First-principles data

NaCuF2 (P63/mmc) by vdW-DF -> cell volume per atom 13 Å^3/atom
LiIn (Fd-3m) by GGA-PBEsol -> cell volume per atom 19 Å^3/atom [expt.: volume 19.53 Å³/atom (diffraction)]
CaSn2S3 (P-3m1) by PET-MAD-S 1.6 (machine-learned potential) -> cell volume per atom 24 Å^3/atom
CuV2O6 (C2/c) by r2SCAN+U -> cell volume per atom 13 Å^3/atom
PtCuBe4 (F-43m) by MS2 -> cell volume per atom 9 Å^3/atom
RuGe63 (P-43m) by r²SCAN -> cell volume per atom 23 Å^3/atom
C19H14O2 (P-1) by r2SCAN+rVV10 -> cell volume per atom 9 Å^3/atom
ordered ScAl0.5In0.5 (Fm-3m) by BEEF-vdW -> cell volume per atom 21 Å^3/atom
SrRuO3 (I4/mcm), -1% uniaxial strain along [001] by HSE -> cell volume per atom 12 Å^3/atom [expt.: unstrained SrRuO3 (Pnma): volume 12.08 Å³/atom (diffraction)]
1T-HfS2 by r2SCAN+D3(BJ) -> cell volume per atom 22 Å^3/atom
ordered Cd0.75Zn0.25Se (R3m), under an applied pressure of 4 GPa by Stillinger-Weber (force field) -> cell volume per atom 25 Å^3/atom
LuScSe2 (R-3m) by GGA-PBEsol -> cell volume per atom 21 Å^3/atom
Hg8S5Te3 (P3m1) by Stillinger-Weber (force field) -> cell volume per atom 28 Å^3/atom
Mo2Cr3C2 (C2/m) by r²SCAN -> cell volume per atom 10 Å^3/atom
Zr3ZnAl3Ge2 (P-62m) by r²SCAN -> cell volume per atom 17 Å^3/atom
RbRhUSe3 (Cmcm) by r2SCAN+rVV10 -> cell volume per atom 26 Å^3/atom
Bi2CuAlS5 (Cmc21) by r²SCAN -> cell volume per atom 22 Å^3/atom
K2(O2)Cl (I4/mmm) by r²SCAN -> cell volume per atom 20 Å^3/atom
VNi14Ge (P4/mmm) by r²SCAN -> cell volume per atom 11 Å^3/atom
CO2 (P42/mnm), at 0.5 GPa by r2SCAN+D3(BJ) (remark: doubtful: two programs disagree under rVV10) -> cell volume per atom 13 Å^3/atom [expt.: CO2 (Pa-3) at ambient pressure: volume 14.82 Å³/atom (150 K, diffraction)]
GdTa3O6 (P6_322) by r²SCAN -> cell volume per atom 13 Å^3/atom
Hf2Ni2AlAs (I-42d), -1% strain applied along the [001] axis by MACE-MPA-0 (machine-learned potential) -> cell volume per atom 17 Å^3/atom
La4BiTe3 (Cmmm) by HSE12s -> cell volume per atom 34 Å^3/atom
Sn2TiS3Se3 (P3m1), under an applied pressure of 2 GPa by optB88-vdW -> cell volume per atom 23 Å^3/atom
CoCu5 (P4/mmm), +1.5% strain applied along the [001] axis by PET-OMat-S (machine-learned potential) -> cell volume per atom 12 Å^3/atom
cinnabar-type HgTe by HSE -> cell volume per atom 33 Å^3/atom [expt.: HgTe (F-43m): volume 33.85 Å³/atom (diffraction)]
LaZn13 (Fm-3c) by r²SCAN -> cell volume per atom 16 Å^3/atom
ordered Cs0.5Rb0.5AtO3 (Pm) by r²SCAN -> cell volume per atom 19 Å^3/atom
rock-salt BaSe (Fm-3m) by optB86b-vdW -> cell volume per atom 36 Å^3/atom [expt.: volume 35.94 Å³/atom (diffraction)]
Sr2Zn3O5 (Immm) by r²SCAN -> cell volume per atom 13 Å^3/atom
CuAu-I In0.5Al0.5As by r2SCAN+rVV10 -> cell volume per atom 25 Å^3/atom
ordered Hf0.5Ti0.5GeO4 (I-4) by r²SCAN -> cell volume per atom 10 Å^3/atom